Calculated properties

We ran r2SCAN with HSE06 band edges on interstitial O in MgZn3O4 (Pmn21) and found that its ZPL (e⁻ capture at q = +1) is 2.35 eV, its relaxation energy E_rel (electron capture, initial charge +1) is 0.72 eV, its average phonon energy ⟨ħω⟩ for electron trapping at a defect of charge +1 is 98 meV, its lower bound on the Huang–Rhys factor S for electron capture in charge state +1 is 7.4, its classical ΔEb for nonradiative electron capture at charge +1 is 0.92 eV and its free-to-bound emission peak (radiative electron capture, initial q = +1) is 1.63 eV.
When trigonal MoS2Te2Ti (P3m1, trigonal) is calculated with PBEsol+DMFT, the largest long-lived d-shell local moment in the paramagnetic state is 0.136 μB and the largest instantaneous d-shell magnetic moment is 1.779 μB.
We ran SCAN+rVV10 on monoclinic F8MgNbO2V (Cm, monoclinic) and found that its atomic volume is 14.4 Å³ per atom.
When ScPd2Ga4 (R-3m) (+2% uniaxial strain along [11-20]) is calculated with HSE12s, the calculated energy gap is 0.00 eV.
We ran r2SCAN on cubic C3O9Y2 (I2_13, cubic) and found that its ωLO,max is 1592 cm-1.
When I4/mcm Zr2Ni(101) on P63mc AlN(10-10) is calculated with r2SCAN+rVV10, the closest atomic contact across the interface is 2.15 Å and the interface dipole Δ is 0.18 eV.
We ran r2SCAN on monoclinic Ag2O5Zn2 (C2, monoclinic) and found that its ρ is 5.85 g/cm³, its ΔE vs. competing phases is 82 meV per atom, its atomization energy per atom is 3.26 eV/atom and its N(EF) is 0.17 per eV per atom.
When KCuH3 (P63/mmc) is calculated with rVV10, the heat of formation is -0.05 eV/atom.
We ran HSE06 on orthorhombic BaF4ORh (Pbcm, orthorhombic) and found that its calculated Eg^dir is 0.83 eV.
We ran r2SCAN on MgSc3Mn2 (P4/mmm) (on the lattice of MgSc3Ru2) (remark: doubtful) and found that its lowest zone-centre optic mode frequency (negative when imaginary) is 87.00 cm-1.
We ran HSE06 on cubic ordered Mg0.25Zn0.75S (P-43m, cubic) and found that its calculated Eg^dir is 3.57 eV. Measurements on Mg0.25Zn0.75S (alloy, P63mc) find a band gap of 3.95 eV (film, 300 K, optical transmission).
We ran r2SCAN+rVV10 on cubic MnPo (F-43m, cubic) and found that its atomic volume is 33.9 Å³ per atom.
We ran HSE06 on monoclinic BaS2 (C2/c, monoclinic) and found that its calculated Eg^dir is 2.63 eV.
When La5O2NS4 (C2/m) is calculated with r2SCAN, the mean on-site interatomic force constant (IFC) for La is 157 N/m, the mean on-site interatomic force constant (IFC) for O is 117 N/m, the mean on-site interatomic force constant (IFC) for N is 133 N/m and the mean on-site interatomic force constant (IFC) for S is 89 N/m.
When tetragonal CoSc4 (I4_1/amd, tetragonal) is calculated with r2SCAN, the L* (CIELAB colour) is 76, the colour parameter a* is 0.00, the b* value is 1 and the C* value in CIELAB color space is 1.
When monoclinic Ag5AmRa2S6 (C2/m, monoclinic) is calculated with r2SCAN, the occupied S 3p band center relative to the Fermi level is -2.78 eV.
When monoclinic ErKO8S2 (P2_1/c, monoclinic) is calculated with r2SCAN, the average phonon frequency of the K atoms is 115 cm-1, the average phonon frequency of the Er atoms is 130 cm-1, the average phonon frequency of the S atoms is 699 cm-1 and the average phonon frequency of the O atoms is 515 cm-1.
We ran r2SCAN+rVV10 on cubic MgOY3(111) (Pm-3m, cubic) and found that its E_vac − EF is 3.83 eV.
When cubic Ba2GaO6Sb (Fm-3m, cubic) is calculated with r2SCAN, the E_hull is 0.0 meV per atom, the atomization energy per atom is 5.07 eV/atom, the ρ is 7.13 g/cm³ and the formation energy with SOC is -2.415 eV/atom.
When a N-for-Te substitution in orthorhombic Cs2Te2 (Pbam, orthorhombic) is calculated with r2SCAN+rVV10 with HSE06 band edges, the number of unpaired electrons in the +1 charge state is 2, the number of unpaired electrons in the 0 charge state is 1 and the number of unpaired electrons in the -1 charge state is 0.00.
We ran r2SCAN+rVV10 on monoclinic ClMgS2Sb (C2/m, monoclinic) and found that its size of the Cl NMR quadrupolar coupling CQ is 8.87 MHz and its highest pure quadrupole resonance frequency of chlorine is 4.79 MHz.
When PdAg7 (Fm-3m) is calculated with r2SCAN, the modulus of rigidity (G) is 35.0 GPa, the Young's modulus is 95.0 GPa, the Poisson ratio is 0.36, the ρ is 10.6 g/cm³, the bulk modulus under hydrostatic loading is 113 GPa and the elastic anisotropy (universal index) is 1.2.
When half-Heusler BiCuMg is calculated with PBEsol + SOC, the phonon energy ħω below which 50% of the resistivity ρ(77 K) arises is 8.6 meV.
We ran r2SCAN+rVV10 on cubic ordered Mg0.75Cd0.25Te (P-43m, cubic) and found that its heat capacity per unit mass at 300 K is 0.273 J/(g K).
We ran r2SCAN + SOC on conduction-band electrons in monoclinic Cr2O8RbSc (C2/m, monoclinic) and found that its maximum PF/τ at 300 K is 6.5 ×10¹⁰ W/(m K² s), its maximum PF/τ at 600 K is 17 ×10¹⁰ W/(m K² s) and its maximum PF/τ at 900 K is 22 ×10¹⁰ W/(m K² s).
When cubic Ca3Ir4Si4 (I-43m, cubic) is calculated with r2SCAN, the N(EF) with SOC is 0.42 per eV per atom and the cohesion energy calculated with SO coupling is 5.53 eV/atom.
We ran r2SCAN on orthorhombic Al5Ru6Si (Cmmm, orthorhombic) and found that its bare conduction-electron plasma energy Ep is 6.80 eV, its smallest eigenvalue of the unscreened plasma frequency tensor is 6.22 eV, its lowest plasmon excitation energy is 2.05 eV, its photon-energy span of the clear window above the plasmon is 0.00 eV, its −Re(ε)/Im(ε) at a wavelength of 633 nm is 0.64 and its solar-weighted absorptance of an optically thick sample is 34 %.
When trigonal F6Li2U (P-31m, trigonal) is calculated with HSE06, the calculated Eg^dir is 3.66 eV.
When Rb2KSbS4 (I-42m) is calculated with r2SCAN+rVV10, the EFG Vzz (Rb) is -7.28 ×10²¹ V/m², the EFG asymmetry parameter η at the Rb site is 0.19, the size of the Rb NMR quadrupolar coupling CQ is 23.5 MHz, the highest pure quadrupole resonance frequency of rubidium is 11.8 MHz, the EFG Vzz (K) is -3.15 ×10²¹ V/m² and the EFG asymmetry parameter η at the K site is 0.00.
We ran r2SCAN on In3GaSn4 (P4/mmm) and found that its C11 is 51.6 GPa, its C12 is 50.2 GPa, its C13 is 40.9 GPa, its C33 is 57.6 GPa, its C44 is 13.5 GPa and its C66 is 3.3 GPa.
We ran r2SCAN on Mg2Al3VS8 (R-3m) and found that its modulus of rigidity (G) is 35.3 GPa, its Young's modulus is 93.2 GPa, its Poisson ratio is 0.32, its ρ is 2.73 g/cm³, its bulk modulus under hydrostatic loading is 86.7 GPa and its elastic anisotropy (universal index) is 1.5.
We ran r2SCAN on Ca(OH)F (Pmn21) and found that its energy spacing of the two uppermost valence bands is 0.06 eV.